DFT results

Within PET-OMAD-S (machine-learned potential), Al$_{4}$As$_{4}$InSb in R3m is found to have a formation energy per atom of -0.29 eV atom⁻¹.
AlPSZn in R3m was studied in PET-MAD-S 1.6+D3(BJ) (machine-learned potential), where its C44 equals 37.32 GPa, its Poisson's ratio from the Hill-averaged bulk and shear moduli equals 0.274, its v$_{L}$ (polycrystal) equals 6.420 km/s, its v$_{t}$ (polycrystal) equals 3.581 km/s and its Debye temperature derived from elastic moduli equals 439.3 K.
Ba$_{2}$HIO$_{6}$ in Cm was studied in r2SCAN, where its electron effective mass m$_{n}$* (density of states) equals 0.62 mₑ, its effective density of states for electrons at T = 300 K equals 1.2e+19 cm⁻³, its energy separation to the next conduction band equals 2.35 eV, its hole effective mass equals 4.9 mₑ, its hole density-of-states effective mass equals 5.2 mₑ and its N$_{V}$ (300 K) equals 3e+20 cm⁻³.
Within r2SCAN, SrYAl in Cmcm is found to have a CIE L* of 77, a CIELAB a* of -2, a CIELAB b* of 5 and a CIELAB chroma C* of 5.
BaZn2Al2 in I4/mmm was studied in r2SCAN, where its bulk elastic modulus equals 53 GPa.
Within r2SCAN, Ba3Au2Zn in Pnma is found to have an average net Bader charge per Ba atom of 1.11 e, an average net Bader charge per Au atom of -1.49 e and an average net Bader charge per Zn atom of -0.36 e.
intermetallic Ca$_{3}$ScAg$_{4}$ in P4/mmm was studied in r2SCAN, where its DOS at the Fermi level equals 0.85 per eV per atom.
intermetallic LaYCu$_{3}$ in Cmcm was studied in r2SCAN (remark: metallic, and in good metals electrons carry most of the heat), where its B/G equals 4.84, its longitudinal elastic wave velocity (v$_{l}$) equals 3.70 km/s, its speed of sound (transverse waves) equals 1.49 km/s, its mean acoustic wave velocity equals 1.69 km/s, its Debye temperature T$_{D}$ equals 182 K and its lower limit of lattice thermal conductivity equals 0.49 W m⁻¹ K⁻¹.
P4/nmm ThOS(001)/F$\bar{4}$3m GaAs(100) was studied in r²SCAN+rVV10, where its W$_{sep}$ equals 1.01 J m-2, its minimum interfacial distance equals 2.57 Å and its interface dipole barrier equals -0.0621 eV.
Ag$_{2}$CdGeTe$_{4}$ in I$\bar{4}$ was studied in HSE06 + spin-orbit coupling, where its undoped Seebeck coefficient α at 600 K (scattering rate ∝ DOS) equals -507 μV K⁻¹ and its undoped Seebeck coefficient α at 900 K (scattering rate ∝ DOS) equals -329 μV K⁻¹.
V$_{4}$ReCu$_{3}$As$_{4}$ (vanadium rhenium copper arsenide) in I4mm was studied in PET-MAD-S 1.6 (machine-learned potential), where its bulk elastic modulus equals 149 GPa.
Within r²SCAN+rVV10, Ge$_{2}$S$_{2}$Te in Cc is found to have an effective electron mass at 9° to the c direction of 0.50 mₑ, an electron effective mass along b of 1.8 mₑ and an electron mass in a direction 9° away from the perpendicular to the b–c plane of 2.4 mₑ.
Sb incorporated on the Pd sublattice ($\mathrm{Sb_{Pd}}$) (site 2 of 2) in TiAl3-type InPd$_{3}$ (doped with 6.67% antimony) was studied in r²SCAN+rVV10, where its mean density of states in a window of roughly ±0.4 eV centred on E$_{F}$ equals 0.373 states/eV per atom.
double perovskite barium manganese tungstate in Fm$\bar{3}$m (temp. 600 K) was studied in r²SCAN+U, where its lattice thermal conductivity equals 2.2 W m⁻¹ K⁻¹, its phonon thermal conductivity of the isotopically pure crystal equals 2.2 W m⁻¹ K⁻¹, its phonon thermal conductivity κ$_{ph}$ in grains of size 100 nm equals 2.0 W m⁻¹ K⁻¹, its lattice contribution to the thermal diffusivity equals 0.79 mm²/s, its volumetric heat capacity at constant volume equals 2.81 MJ/(m³ K) and its specific-heat-weighted anharmonic phonon linewidth in percent of frequency equals 5.5.
K$_{2}$Tl$_{2}$CdF$_{6}$ (potassium thallium cadmium fluoride) in C2/m was studied in r2SCAN, where its distance to the convex hull equals 46 meV atom⁻¹, its cohesive energy E$_{c}$ equals 3.51 eV atom⁻¹, its ρ equals 5.31 g/cm^3 and its E$_{form}$ (SOC) equals -2.367 eV atom⁻¹.
Rb$_{2}$Nb$_{7}$O$_{18}$ (rubidium niobium oxide) in P$\bar{3}$m1 was studied in r2SCAN, where its ρ equals 4.43 g/cm^3, its cohesive energy E$_{c}$ equals 6.47 eV atom⁻¹ and its density of states at the Fermi level equals 0.176 per eV per atom.
ScPaTi2O8 in I-4 was studied in r²SCAN shifted to the HSE06 gap, where its direct absorption onset at α = 1 μm⁻¹ equals 4.67 eV, its calculated excess of the optical onset over the energy gap equals 0.08 eV, its direct absorption onset at α = 10 μm⁻¹ equals 4.89 eV, its linear absorption coefficient (direct transitions, 589 nm) equals 0.00 per μm and its limiting efficiency of a 0.5-micrometre-thick solar cell based on the direct absorption spectrum equals 0.0 %.
Br$_{4}$Cs$_{2}$I$_{2}$Te in I4/mmm was studied in r2SCAN, where its calculated band gap equals 1.76 eV. Measurements on Br4Cs2I2Te (alloy, Fm-3m) find an optical gap of 1.73 eV (300 K, UV-visible absorption onset).
A complex of Ga incorporated on the Sn sublattice and Ga incorporated on the Sn sublattice ($\mathrm{Ga_{Sn}}$–$\mathrm{Ga_{Sn}}$) in cassiterite (stannic oxide) was studied in HSE06, where its total magnetic moment in charge state 0 equals 2 μB, its total magnetic moment in charge state -1 equals 1 μB and its total magnetic moment in charge state -2 equals 0 μB.
Within HSE06, a complex of Ga incorporated on the Si sublattice and P incorporated on the C sublattice ($\mathrm{Ga_{Si}}$–$\mathrm{P_{C}}$) in 4H-silicon carbide is found to have a binding energy E$_{b}$ (E$_{F}$ at the VBM, positive if bound) of 0.32 eV, a binding energy E$_{b}$ (E$_{F}$ at midgap, positive if bound) of 0.55 eV, a binding energy E$_{b}$ (E$_{F}$ at the CBM, positive if bound) of 0.55 eV and a binding energy E$_{b}$ (neutral pair from neutral constituents, positive if bound) of 3.46 eV.
GaHf$_{2}$TaO$_{8}$ (gallium hafnium tantalum oxide) in Imm2 was studied in r2SCAN, where its ρ equals 8.68 g/cm^3, its E$_{compound}$ − E$_{competing}$ phases equals 57 meV atom⁻¹ and its cohesive energy E$_{c}$ equals 7.04 eV atom⁻¹.
CeCl8CsK2 in P2/m was studied in r²SCAN+rVV10, where its Ce–Cl nearest-neighbor distance equals 2.61 Å, its shortest Cl–Cl distance equals 2.74 Å, its K–Cl nearest-neighbor distance equals 3.05 Å and its Cs–Cl nearest-neighbor distance equals 3.55 Å.
Within Meep, on r²SCAN+rVV10, Ag$_{2}$SbTe$_{3}$ in Immm is found to have a WGP extinction ratio at λ = 365 nm of 26.4 dB and a wire grid polariser transmission at 365 nm of 71 %.
Electrons in Ag$_{2}$MgScF$_{7}$ (silver magnesium scandium fluoride) in Imm2 was studied in HSE06 + spin-orbit coupling, where its thermoelectric power at 900 K and a carrier density of 1e+18 cm⁻³ equals -573 μV K⁻¹, its thermoelectric power at 900 K and a carrier density of 1e+19 cm⁻³ equals -376 μV K⁻¹ and its thermoelectric power at 900 K and a carrier density of 1e+20 cm⁻³ equals -188 μV K⁻¹.